BaCaF₄ (I4₁/amd) / DFT-HSE06 / theoretical smallest direct band-gap energy Eg,dir: 8.97 eV / theoretical band gap with SOC: 8.73 eV
SrMgB₂O₅ (P2₁/c) / DFT-HSE06 / theoretical smallest direct band-gap energy Eg,dir: 6.64 eV / theoretical band gap with SOC: 6.62 eV
B3 MgS / DFT-HSE06 / theoretical smallest direct band-gap energy Eg,dir: 4.57 eV
Li3Ti8Co3Ni6Sn8 (R3m) / DFT-HSE06 / theoretical smallest direct band-gap energy Eg,dir: 0.81 eV
EuMnO3 (Pnma) / B3LYP / theoretical smallest direct band-gap energy Eg,dir: 2.61 eV
PtCrHfO₆ (P4₂nm) / DFT-HSE06 / theoretical smallest direct band-gap energy Eg,dir: 1.57 eV / theoretical band gap with SOC: 1.54 eV
BaMoN3 (C2/m) / DFT-r2SCAN / theoretical smallest direct band-gap energy Eg,dir: 0.72 eV
Rb₅InPb₈ (R-3m) / DFT-HSE06 / theoretical smallest direct band-gap energy Eg,dir: 0.41 eV / theoretical band gap with SOC: 0.50 eV / theoretical SOC-corrected minimum direct gap: 0.50 eV
LiAl₃GeSb₂ (Imm2) / DFT-r2SCAN / theoretical smallest direct band-gap energy Eg,dir: 1.32 eV
ZnCm₂Po₂O₆(SO₄)₂ (P-1) / DFT-r2SCAN / theoretical smallest direct band-gap energy Eg,dir: 4.30 eV
Y₃Cu₃Sb₄ (I-43d) / DFT-r2SCAN / theoretical smallest direct band-gap energy Eg,dir: 0.47 eV
YbMn₂As₂ (P-3m1) / DFT-HSE06 / theoretical smallest direct band-gap energy Eg,dir: 1.48 eV
RbAg2Ca2F7 (C2/m) / DFT-r2SCAN / theoretical smallest direct band-gap energy Eg,dir: 2.30 eV
Rb₂Pu₃O₈(TeO₃)₂ (P-1) / DFT-HSE06 / theoretical smallest direct band-gap energy Eg,dir: 2.86 eV
Sr₂Ti₃O₈ (C2/m) / DFT-HSE06 / theoretical smallest direct band-gap energy Eg,dir: 4.67 eV
Li3ZrV2Se6 (C2/m) / DFT-HSE06 / theoretical smallest direct band-gap energy Eg,dir: 1.22 eV
HoTmAg₂Te₄ (Cmm2) / DFT-HSE06 (remark: 4f levels left out) / theoretical smallest direct band-gap energy Eg,dir: 1.44 eV / theoretical band gap with SOC: 1.34 eV / theoretical SOC-corrected minimum direct gap: 1.37 eV
Ga₂SbOCl₇ (P2₁/m) / DFT-HSE06 / theoretical smallest direct band-gap energy Eg,dir: 5.04 eV / theoretical band gap with SOC: 4.92 eV / theoretical SOC-corrected minimum direct gap: 4.96 eV
Ba₂SrAs₄ (Fdd2) / DFT-HSE06 / theoretical smallest direct band-gap energy Eg,dir: 1.21 eV / theoretical band gap with SOC: 1.15 eV
Cu₃TaS₄ (Pmn2₁) / DFT-HSE06 / theoretical smallest direct band-gap energy Eg,dir: 1.92 eV / theoretical band gap with SOC: 1.79 eV / theoretical SOC-corrected minimum direct gap: 1.87 eV [experiment: Cu3TaS4 (P-43m): optical gap 2.7 eV (at an unstated temperature, by optical absorption)]
wurtzite-kesterite Ag₂ZnSnS₄ / DFT-HSE06 / theoretical smallest direct band-gap energy Eg,dir: 1.76 eV
Rb₂NpBr₄Cl₂ (C2/m) / DFT-HSE06 / theoretical smallest direct band-gap energy Eg,dir: 3.08 eV
Li₆WO₆ (R-3) / DFT-PBEsol / theoretical smallest direct band-gap energy Eg,dir: 3.53 eV
hexagonal BaAl2O4 (P63) / DFT-HSE06 / theoretical smallest direct band-gap energy Eg,dir: 5.85 eV / theoretical band gap with SOC: 5.80 eV [experiment: optical gap 6.5 eV (roughly, at 10 K, by ultraviolet excitation spectroscopy, on a powder)]